{"formula": "Nb₅Ga", "sg": "P2/m, monoclinic", "case": "+1.5% uniaxial strain along [100]", "xc": "r2SCAN meta-GGA", "volume [A^3/atom]": 17.6}
{"formula": "Li5Ni7O12", "sg": "C2", "xc": "r²SCAN+U", "volume [A^3/atom]": 8.5}
{"formula": "Sr₂Sn", "sg": "Pnma, orthorhombic", "case": "carbon-for-tin substitution (C_{Sn}), in the growth that favours it most", "xc": "r²SCAN with HSE06 band edges", "ΔHf (EF = E_VBM + Eg/2) [eV]": 2.38}
{"formula": "Sc₄SnCBi", "sg": "Cmcm, orthorhombic", "xc": "r2SCAN meta-GGA", "D(EF) with spin-orbit interaction [per eV per atom]": 0.71}
{"formula": "Hf₃Nb₃Sn₂", "sg": "R32, rhombohedral", "xc": "r2SCAN meta-GGA", "tin 5p occupation number per atom": 2.9, "EF-referenced center of mass of the occupied Sn 5p partial DOS [eV]": -3.22}
{"formula": "YPtRh₂O₆", "sg": "Cmmm, orthorhombic", "xc": "r2SCAN meta-GGA", "shear modulus μ [GPa]": 74, "modulus of elasticity [GPa]": 200}
{"formula": "BaPt₂SnSb", "sg": "P4/nmm, tetragonal", "xc": "r2SCAN meta-GGA", "average Bader volume per Ba atom [Å3]": 25.1, "average Bader volume per Pt atom [Å3]": 25.8, "average Bader volume per Sn atom [Å3]": 21.3, "average Bader volume per Sb atom [Å3]": 22.8}
{"formula": "Ti₂PdC", "sg": "P6₃/mmc, hexagonal", "xc": "r2SCAN meta-GGA", "formation energy [eV atom⁻¹]": -0.76}
{"formula": "ordered CuGa₀.₅Al₀.₅S₂", "sg": "I-4, tetragonal", "xc": "r2SCAN meta-GGA", "specific heat (300 K) [J/(g K)]": 0.505}
{"formula": "TbNi(SO₄)(OH)₃", "sg": "Pnma, orthorhombic", "xc": "r²SCAN+U", "magnetic ordering temperature in the mean-field approximation with 4f moments omitted [K]": 28, "paramagnetic Curie temperature θp with 4f moments omitted [K]": -27}
{"formula": "Ca₂Cu₄GeAs₃", "sg": "P-4m2, tetragonal", "case": "neutral arsenic on the copper site (As_{Cu}) (site 1 of 3), 30-atom cell, from the pure elements", "xc": "DFT (PBEsol)", "ΔEf [eV]": 1.91}
{"formula": "Y₁₀FeAl₃", "sg": "P6₃/mmc, hexagonal", "xc": "r2SCAN meta-GGA", "number of electrons per f.u. not assigned to any atom": 0.82}
{"formula": "tetragonal scheelite BiVO4", "sg": "I41/a", "case": "interstitial V", "xc": "r²SCAN with HSE06 band edges", "(5+/4+) transition level above the valence band [eV]": 1.52, "(5+/4+) transition level below the conduction band [eV]": 1.77, "(4+/3+) transition level above the valence band [eV]": 1.71, "(4+/3+) transition level below the conduction band [eV]": 1.58, "(3+/2+) triple donor level above the valence band [eV]": 1.97, "(3+/2+) triple donor level below the conduction band [eV]": 1.32}
{"formula": "MnB₂", "sg": "P6/mmm, hexagonal", "xc": "SOGGA11", "volume [A^3/atom]": 8.2, "lab value": "volume = 7.92 Å³/atom (diffraction)"}
{"formula": "YInSe3", "sg": "R3m", "xc": "r²SCAN+rVV10", "E_exf [meV Å⁻²]": 24.4, "exfoliation energy E_exf [meV atom⁻¹]": 72, "vacuum level shift ΔE_vac across the layer [eV]": 2.00, "single-layer thickness (outermost atoms, center to center) [angstrom]": 6.76, "single-layer strain on separation from the parent crystal [%]": 0.0}
{"formula": "NaLaRuH₆", "sg": "F-43m, cubic", "xc": "WC", "harmonic mean of the directional hole effective masses [m_0]": 2.816}
{"formula": "LaCoSi2", "sg": "Cmcm", "xc": "HISS", "calculated E_gap [eV]": 0.00}
{"formula": "rocksalt ZnO", "xc": "PET-OMAD-S (machine-learned potential)", "volume [A^3/atom]": 9.7, "lab value": "ZnO (P63mc): volume = 11.90 Å³/atom (293 K, diffraction)"}
{"formula": "Rb₃KSr₃Bi(CO₃)₄SF₃", "sg": "Pmm2, orthorhombic", "xc": "rev-vdW-DF2", "magnetization M [Bohr magnetons per atom]": 0.00}
{"formula": "Sc₄AuSiN", "sg": "Cmcm, orthorhombic", "xc": "r2SCAN meta-GGA", "plasma frequency ωp [eV]": 1.29, "vF,rms [×10⁵ m/s]": 1.64, "ρ0λ product [×10⁻¹⁶ Ω m²]": 55.7, "lowest plasma frequency ωp [eV]": 1.28, "largest principal plasma frequency [eV]": 1.29, "ρλ product along the best axis [×10⁻¹⁶ Ω m²]": 53.0}
{"formula": "Rb2NaAgF6", "sg": "Fm-3m", "xc": "r2SCAN meta-GGA", "energy above the convex hull [meV atom⁻¹]": 0.0, "atomization energy per atom [eV atom⁻¹]": 3.44, "ρ_calc [g/cm³]": 4.32}
{"formula": "Ag2GeTeS2", "sg": "Imm2", "case": "S vacancy, in the growth that favours it most", "xc": "r²SCAN+rVV10 with HSE06 band edges", "remark": "further charges may be stable", "ΔHf (EF = E_VBM + Eg/2) [eV]": 1.01}
{"formula": "Mg₃CuZn₂", "sg": "Cmcm, orthorhombic", "xc": "r2SCAN meta-GGA", "main component Vzz of the EFG tensor at Cu [×10²¹ V/m²]": -0.59, "Cu quadrupolar asymmetry parameter ηQ": 0.60, "abs(CQ) for Cu [MHz]": 3.12, "highest Cu NQR frequency [MHz]": 1.65, "main component Vzz of the EFG tensor at Zn [×10²¹ V/m²]": -4.07, "Zn quadrupolar asymmetry parameter ηQ": 0.15}
{"formula": "CoNi₄Ga₅", "sg": "P4/mmm, tetragonal", "xc": "r2SCAN meta-GGA", "remark": "metallic, and in good metals electrons carry most of the heat", "bulk-to-shear modulus ratio": 2.93, "vl [km/s]": 5.37, "transverse acoustic velocity [km/s]": 2.60, "average sound velocity [km/s]": 2.92, "Debye temperature θD [K]": 381, "κL,min [W m-1 K-1]": 1.1}
{"formula": "TiRh3", "sg": "Pm-3m", "case": "-1.5% uniaxial strain along [001]", "xc": "r2SCAN meta-GGA", "electronic density of states near the Fermi level (within about 0.2 eV) [states/eV per atom]": 0.853, "⟨vF⟩ [10⁵ m/s]": 4.308, "energy difference ΔE with respect to the unstrained lattice [meV atom⁻¹]": 2.518, "tension-positive uniaxial stress [GPa]": -3.888}
{"formula": "BaSnS₂", "sg": "Pm, monoclinic", "xc": "HSE06 hybrid DFT", "high-frequency dielectric constant ε∞": 7.40, "refractive index": 2.72, "birefringence Δn": 0.429, "electronic zero-frequency reflectivity R(0)": 0.214, "αe [Å³ per formula unit]": 18.1}
{"formula": "ZrSnBi", "sg": "P4/nmm, tetragonal", "xc": "r²SCAN+rVV10", "remark": "metallic, and in good metals electrons carry most of the heat", "bulk-to-shear modulus ratio": 1.57, "vl [km/s]": 4.21, "transverse acoustic velocity [km/s]": 2.47, "average sound velocity [km/s]": 2.74, "Debye temperature θD [K]": 280, "κL,min [W m-1 K-1]": 0.60}
{"formula": "NaBC₄O₈", "sg": "Cmcm, orthorhombic", "case": "(101) facet, outermost layer 2 O, subsurface 2 O and 2 C, from the bulk band edges", "xc": "HSE06 hybrid DFT", "surface ionisation energy [eV]": 9.03}
{"formula": "Na₃BaSr₂Sb₃", "sg": "Amm2, orthorhombic", "case": "at 600 K", "xc": "r²SCAN+rVV10", "intragrain lattice thermal conductivity along a for a grain size of 100 nm [W m-1 K-1]": 1.1, "b-axis lattice thermal conductivity of a single 100 nm grain [W m-1 K-1]": 0.86, "lattice thermal conductivity along the c axis within a single 100 nm grain [W m-1 K-1]": 0.85}
{"formula": "C₈H₁₆O₅Sn", "sg": "C2/c, monoclinic", "xc": "r²SCAN+rVV10", "average electron effective mass [m_0]": 40.00}
{"formula": "TiSe₅", "sg": "Cmcm, orthorhombic", "case": "electrons", "xc": "r²SCAN + spin-orbit coupling", "remark": "The undoped crystal's own electrons and holes change the coefficient by 10 μV/K or more up to 10¹⁹ per cm³ at 300 K, up to 10²⁰ at 600 K and up to 10²⁰ at 900 K, and the second set's often at heavier doping and lower temperature too. Those values hang on the gap, and on giving electrons and holes the same relaxation time. r2SCAN usually makes a gap too narrow", "S (600 K, doping 1e+18 cm⁻³) [uV/K]": -15, "S (600 K, doping 1e+19 cm⁻³) [uV/K]": -64, "S (600 K, doping 1e+20 cm⁻³) [uV/K]": -187, "S (600 K, doping 1e+21 cm⁻³) [uV/K]": -77}
{"formula": "SrYAgTe₂Se", "sg": "Cmcm, orthorhombic", "xc": "HSE06 + spin-orbit coupling", "Seebeck coefficient S of the undoped material at 900 K [uV/K]": -17}